Simulation summary

compound & space group & theory & photon energy of Mn(II) emission [eV] \\
\hline
TlZnF$_{3}$ & Pm$\bar{3}$m, #221 & a hybrid's calculation of manganese's light (HSE06 ΔSCF on r2SCAN+U's structure, scaled to measurement) & 2.25 \\
lithium zinc vanadate & R3, #146 & a hybrid's calculation of manganese's light (HSE06 ΔSCF on r2SCAN+U's structure, scaled to measurement) & 2.16 \\
scheelite-type SrZnF$_{4}$ & - & a hybrid's calculation of manganese's light (HSE06 ΔSCF on r2SCAN+U's structure, scaled to measurement) & 2.22 \\